Simulation summary

With r²SCAN with HSE06 band edges, we obtain for substitutional Mg on the Al site in YAB (YAB) (in the growth limit that most favours this defect) (remark: further charges may be stable) a midgap formation energy of -0.31 eV. Calculations on orthorhombic CrO$_4$Pd in Cmcm, No. 63 with DFT (r2SCAN) yield a Bader volume averaged over Pd sites of 13.4 Å³, a Bader volume averaged over Cr sites of 7.5 Å³ and a Bader volume averaged over O sites of 14.2 Å³. Calculations on CaZn2N2 in P-3m1 with DFT (PBEsol) yield a unit cell dimension a of 3.423 Å and a c of 5.945 Å. Experiment gives CaZn2N2 (P-3m1) a = 3.464, c = 6.01 Å (powder X-ray diffraction). Calculations on TiNbNi14 in P4/mmm with DFT (r2SCAN) yield a formation enthalpy of -0.1 eV atom⁻¹. Calculations on orthorhombic N$_2$SiTi$_4$ in Cmcm, No. 63 with DFT (PBEsol) yield a cell volume per atom of 12 Å^3/atom. Calculations on orthorhombic PtRh$_5$Sc$_6$ in Cmmm, No. 65 with DFT (r2SCAN) yield a dip position in the reflection spectrum of 430 nm and a R at the reflectance dip of 27 %. With r²SCAN+U, we obtain for monoclinic BaErFe$_4$O$_7$ in C2, No. 5 an average net Bader charge per Ba atom of 1.58 e, an average net Bader charge per Er atom of 2.22 e, an average net Bader charge per Fe atom of 1.45 e and an average net Bader charge per O atom of -1.37 e. With hybrid DFT (HSE06), we obtain for tetragonal ordered Al$_{0.6}$Ga$_{0.4}$N in I$\bar{4}$m2, No. 119 a calculated smallest direct gap of 4.258 eV. Measurements on Al0.6Ga0.4N (alloy, wurtzite, P63mc) find a band gap of 4.72 eV (film, 295 K, optical transmission). Calculations on a (11$\bar{2}$0)-oriented rhombohedral CoPdSi$_4$ surface in R$\bar{3}$m, No. 166 (7.7 Å thick) with optB88-vdW (remark: doubtful: it includes the strain energy of another functional's geometry) yield a surface formation energy of 1.3 J m⁻². With a Pourbaix diagram (r²SCAN, with tabulated energies of ions and oxides), we obtain for monoclinic AlCo$_3$Si$_5$ in C2/c, No. 15 (pH: 7) a Pourbaix decomposition energy at pH 7 and 1.23 V of 6.47 eV atom⁻¹, a mole fraction of constituent elements other than O and H leached or evolved as gas at 1.23 V, pH 7 of 44 % and a Pilling–Bedworth ratio for the O-containing solids formed at pH 7 and 1.23 V of 1.5. With DFT (r2SCAN), we obtain for amorphous Ge$_{32}$Se$_{31}$Te$_{21}$Sb$_{16}$ (remark: a learned potential made the glass) a static dielectric constant ε$_0$ of 27.098. With r²SCAN with HSE06 band edges, we obtain for substitutional C on the O site in β-calcium tetraborate (4b site (0.23, 0.86, 0.66), under growth conditions most favorable to the defect) (remark: further charges may be stable) a midgap formation energy of 2.57 eV. Calculations on CuBe2GaSe4 in I-42m with DFT (r2SCAN) (remark: signs depend on the cell's orientation) yield an electronic part of the linear electro-optic coefficient r$_{63}$ of -0.65 pm/V and an electronic part of the linear electro-optic coefficient r$_{41}$ of -0.64 pm/V. With DFT (r2SCAN), we obtain for Ni3B in Pnma a Ni-projected ⟨ω$_{ph}$⟩ of 215 cm-1 and a B-projected ⟨ω$_{ph}$⟩ of 506 cm-1. With DFT (r2SCAN), we obtain for tetragonal Cu$_4$LaY$_3$ in P4/mmm, No. 123 a σ$_{abs}$/V for a small spherical nanoparticle in water at λ = 400–700 nm of 24 μm²/μm³ and a σ$_{abs}$/V for a small spherical nanoparticle in water at λ = 700–1350 nm of 7.0 μm²/μm³. With r²SCAN+rVV10, we obtain for a F$\bar{4}$3m ZnSe(110)/P$\bar{4}$m2 AlInAs$_2$(100) [zincblende (110)] junction (remark: not checked against measurements) a valence band lineup (ZnSe measured from AlInAs$_2$) of -0.78 eV and a conduction band lineup (ZnSe measured from AlInAs$_2$) of -0.14 eV. With vdW-DF-cx, we obtain for ScCl3 in R-3 a cell volume per atom of 26 Å^3/atom. Experimentally, ScCl3 (R-3) has a volume of 26.11 Å³/atom (293 K, diffraction). Calculations on interstitial Ge in chalcopyrite CdGeAs2 in I-42d with r²SCAN+rVV10 with HSE06 band edges (remark: further charges may be stable) yield a (2+/+) CTL above the VBM of 0.51 eV, a (2+/+) CTL below the CBM of 0.01 eV, a (+/0) CTL above the VBM of 0.52 eV and a (+/0) CTL below the CBM of 0.00 eV. With hybrid DFT (HSE06), we obtain for orthorhombic CaCoN$_4$Ta$_2$ in Cmcm, No. 63 a calculated E$_{gap}$ of 0.2 eV. Calculations on substitutional O on the Bi site in alpha-magnesium bismuthide in P$\bar{3}$m1, No. 164 (in the growth limit that most favours this defect) with r²SCAN+rVV10 with HSE06 band edges yield a midgap formation energy of 1.66 eV. With DFT (r2SCAN), we obtain for tetragonal CoSiTa$_4$ in P4/nbm, No. 125 a compression modulus of 222 GPa. With DFT (r2SCAN), we obtain for triclinic BiF$_5$Ge in P1, No. 1 an energy above the convex hull of 47 meV atom⁻¹, an E$_{coh}$ of 3.91 eV atom⁻¹, a calculated density of 5.54 g/cm³ and a ΔH$_f$ (incl. SOC) of -2.311 eV atom⁻¹. With DFT (r2SCAN), we obtain for TiTaCrIr in F-43m a density of electronic states at ε$_F$ of 0.22 per eV per atom. With DFT (r2SCAN), we obtain for orthorhombic LuNi$_4$Si in Cmmm, No. 65 a calculated density of 9.36 g/cm³, an E$_{compound}$ − E$_{competing}$ phases of -37 meV atom⁻¹, an E$_{coh}$ of 5.20 eV atom⁻¹ and an electronic DOS g(E$_F$) of 0.57 per eV per atom.